Calculated properties

Crystal, Symmetry, System, observed, Theory, Remark, Result
CaZnBi₂, I4/mmm, -, -, r2SCAN+rVV10, -, avg. Bader charge (Ca) 1.39 e; avg. Bader charge (Zn) 0.14 e; avg. Bader charge (Bi) -0.76 e
erbium selenite, P-1, at 300 K, -, DFT-r2SCAN, -, phonon thermal conductivity (κph) 2.0 W/mK; isotopically pure κph 2.1 W/mK; lattice thermal conductivity κL for 100 nm grains 1.6 W/mK; phonon thermal diffusivity 0.96 mm²/s; volumetric specific heat at constant volume 2.14 MJ/(m³ K); heat-capacity-weighted anharmonic linewidth-to-frequency ratio in percent 3.4
tetragonal magnesium silicon arsenide (110) with a hexagonal ZrNi₃(10-10) overlayer, -, -, -, r2SCAN+rVV10, this method failed a lab check: work of separation, work of separation W_sep 2.74 J m⁻²
Zn₂TaN₃, Cmc2₁, -, -, DFT-r2SCAN, -, second-order elastic constant C11 234 GPa; second-order elastic constant C12 109 GPa; second-order elastic constant C13 108 GPa; second-order elastic constant C22 244 GPa; second-order elastic constant C23 126 GPa; second-order elastic constant C33 253 GPa
LaMg₂In₂, I4/mmm, -, -, DFT-r2SCAN, -, spectral reflectance R(λ) at 450 nm 54 %; spectral reflectance R(λ) at 550 nm 57 %; spectral reflectance R(λ) at 633 nm 57 %; spectral reflectance R(λ) at 650 nm 57 %
NaP, P212121, "C on P's site, site 4a at 0.11 0.56 0.53", -, r2SCAN with HSE06 band edges, -, photoluminescence linewidth at 300 K for recombination of a valence-band hole with the defect in charge state -1 0.33 eV
Ca3Cu2Zn2P4, P-3m1, -, -, DFT-r2SCAN, -, frequency of the highest polar LO mode 333 1/cm
V₄Mo₂O₁₃, C2/m, -, -, r2SCAN+U, -, V/N 12.2 Å3/atom
rutile MgF2, P42/mnm, at 600 K, -, DFT-r2SCAN, -, 50% quantile of the κL-weighted phonon frequency distribution 162 1/cm; 90% quantile of the κL-weighted phonon frequency distribution 342 1/cm
Y₂MgCoO₆, R-3, -, -, r2SCAN+U, -, "∂Eg/∂p -9.2 meV/GPa; calculated band gap volume deformation potential 1.48 eV; calculated derivative of the smallest direct gap with respect to ln V 1.48 eV; relative change in magnetic moment per unit volumetric strain, (dM/M)/(dV/V) 1.09; hydrostatic bulk modulus 162 GPa"
Cs₂MgZnSb₂, Ibam, -, -, r2SCAN+rVV10, -, Vzz(Sb) -7.01 ×10²¹ V/m²; EFG asymmetry parameter η at the Sb site 0.29; magnitude of the Sb quadrupole coupling constant 92.0 MHz; maximum antimony nuclear quadrupole resonance (NQR) frequency 27.2 MHz
K2NaTaTe4, I-42m, -, -, r2SCAN+rVV10, -, in-plane electron effective mass m*ab 0.87 m₀; electron effective mass along the c axis 1.0 m₀
USnO, P4/nmm, -, -, DFT-r2SCAN, -, cohesive energy of the solid 5.82 eV atom⁻¹; ρ_calc 9.84 g cm⁻³; DFT+SOC formation energy -1.959 eV atom⁻¹
CuMn₂CrO₆, P1, -, -, r2SCAN+U, -, second-order elastic constant C24 22.9 GPa; second-order elastic constant C25 -10.8 GPa; second-order elastic constant C26 1.5 GPa; second-order elastic constant C34 33.0 GPa; second-order elastic constant C35 -18.6 GPa; second-order elastic constant C36 4.5 GPa
Hf₆AlP₂, P-6, -, -, r2SCAN+rVV10, -, ρ_calc 11.62 g cm⁻³; formation energy with respect to competing phases 16 meV/atom; cohesive energy of the solid 6.52 eV atom⁻¹; electronic density of states at the Fermi level N(EF) 0.36 per eV per atom
"hexagonal calcium monophosphide (10-10) with a monoclinic molybdenum dioxide (100) overlayer, fit 2", -, -, -, r2SCAN+rVV10, -, shortest film–substrate distance 2.19 Å; interface dipole 1.17 eV
MgRh₂Bi, Fm-3m, -, -, DFT-r2SCAN, -, closest Mg–Rh contact distance 2.80 Å; closest Rh–Bi contact distance 2.80 Å
Ca2CrNbO6, P21/c, -, -, r2SCAN + SOC, -, orbital magnetic moment of chromium with spins along the b axis -0.027 μB
CuRh₂Te₄, Fd-3m, -, -, DFT-r2SCAN, -, calculated band gap 0.00 eV
NdCuSb₂, P4/nmm, -, -, DFT-r2SCAN, -, ε′(633 nm) 4.9; ε″(633 nm) 16
Na₂AgRhF₈, Cmmm, -, -, DFT-HSE06, -, calculated band gap 2.05 eV
Fe3CuSb12, R-3, -, -, DFT-r2SCAN, -, N_3d(EF) of Fe in states/(eV·Fe atom) 0.042; N_3d(EF) of Cu in states/(eV·Cu atom) 0.005; N_5s(EF) of Sb in states/(eV·Sb atom) 0.001; N_5p(EF) of Sb in states/(eV·Sb atom) 0.008
In₂GeIBrCl₂, I4mm, -, -, r2SCAN+rVV10, -, mh* (ab plane) 0.14 m₀; c-axis hole effective mass 1.1 m₀
Sr₂CoN, P4/mmm, -, -, r2SCAN+rVV10, -, B0 56 GPa
orthorhombic-I zirconia, Pbca, -, -, DFT-r2SCAN, -, Fröhlich coupling constant α for electrons 2.87; polaronic binding energy of a conduction electron 250 meV; electron polaron effective mass 3.7 m₀; Fröhlich α (holes) 3.72; hole polaron stabilization energy 328 meV; hole-polaron mass m_pol 7.4 m₀
NdPO4, P21/c, -, "formation enthalpy -1965 kJ/mol (monazite, powder, 298.15 K, high temperature drop solution calorimetry)", DFT-PBE, -, heat of formation -2.96 eV atom⁻¹
Sr2RuInN, P4/mmm, -, -, DFT-r2SCAN, -, calculated band gap 0.00 eV
BaAg₄Zn₂, I4/mmm, -, -, DFT-r2SCAN, -, unscreened intraband plasma energy 4.51 eV; minimum unscreened ħω_p over polarizations 4.35 eV; lowest plasmon frequency 8.70 eV; LSPR quality factor −ε′/ε″ (λ = 633 nm) 0.47; percentage of solar radiation absorbed by an opaque slab 31 %; T_vis of a 10 nm film 25 %
Au2HfAl, Fm-3m, (111) surface, -, DFT-PBEsol, -, work function φ 4.62 eV
InAlO₃, P2₁/m, -, -, DFT-HSE06, -, V/N 12.4 Å3/atom
ZnSiAs0.75P1.25, I-42d, random alloy, -, DFT-HSE06, -, calculated band gap 1.82 eV
YCrO4, I41/a, "(001) surface, ending in 2 O over YCr", -, r2SCAN+U, -, filled surface-state position with respect to the VB maximum 0.29 eV; half the trace of the surface stress tensor (tensile positive) 1.6 N/m